When Cu2NiSn (P4/mmm, #123) (uniaxially strained by -3% along [110]) is calculated with HSE06, the computed band gap is 0.00 eV. We ran HSE06+D3 on Mo3Se4Te2 (P3m1, #156) (under 4 GPa) and found that its computed band gap is 0.79 eV. When Cu4InLu (F-43m, #216) is calculated with PBEsol, the computed band gap is 0.00 eV. When CuScTe2 (P3m1, #156) is calculated with HSE06, the computed band gap is 1.00 eV. When Hf3Zr6Ti3Fe2Se4 (P31m) (at 1.5 GPa) is calculated with HSE12+SOC, the computed band gap is 0.00 eV. When pentabismuth heptaoxide nitrate (P2_1/c, #14) is calculated with HSE06, the computed band gap is 3.91 eV. When a random solid solution of Te0.973O0.027 (P3_121, #152) is calculated with HSE06, the computed band gap is 0.58 eV. When BaCu2EuF2Te2 (P4mm, #99) is calculated with r2SCAN, the computed band gap is 0.65 eV. Experiment gives In0.8Ga0.2As (alloy, zinc blende, F-43m) a band gap of 0.55 eV (film, 77 K, photoluminescence). When ordered In0.8Ga0.2As (Imm2, #44) (-3% [100] uniaxial strain, lateral dimensions fixed) is calculated with HSE12s, the computed band gap is 0.61 eV. We ran HSE06 on Br2LiO4Sb3 (Amm2, #38) (using the LiSb3O4Cl2 cell parameters) and found that its computed band gap is 2.43 eV. When In3Ti (I4/mmm, #139) is calculated with PBEsol, the computed band gap is 0.00 eV. When the (11-20) surface of AuGaS2 (R-3m) (5.4 Å film) is calculated with r2SCAN+D3(BJ) (remark: doubtful: the cell's symmetry or starting geometry may have kept it from a lower structure), the computed band gap is 1.61 eV. We ran HSE06 on La4PtSe3 (Cmmm, #65) and found that its computed band gap is 0.00 eV. When Pt2InF8 (C2/m) is calculated with HSE06, the computed band gap is 0.00 eV. When Al2Ga2La (I4/mmm, #139) is calculated with r2SCAN, the computed band gap is 0.00 eV. We ran vdW-DF3-opt1 on the (010) Al3Zn surface (C2/m, #12) (film thickness 5.6 Å) and found that its computed band gap is 0.00 eV. We ran DSH on C14H12N2S4 (P-1, #2) (under 2 GPa) and found that its computed band gap is 2.49 eV. When Br9Nb2S4Tl5 (Immm, #71) is calculated with HSE06, the computed band gap is 2.60 eV. We ran HSE06 on Ba6FGe2N (P2_1/c, #14) and found that its computed band gap is 0.79 eV. We ran HSEsol on AgCa2Sr (P4mm, #99) and found that its computed band gap is 0.00 eV. When lithium orthoantimonate (P2/c, #13) is calculated with HSE06, the computed band gap is 5.15 eV. We ran GW (G0W0@r2SCAN) on Ga4GeSb2Se (I-42m, #121) and found that its computed band gap is 0.69 eV. When AlCaIrSn (Cmc2_1, #36) (under 2 GPa) is calculated with HISS, the computed band gap is 0.00 eV. When Bi3Ca5 (P6_3/mcm, #193) is calculated with r2SCAN+rVV10, the computed band gap is 0.00 eV.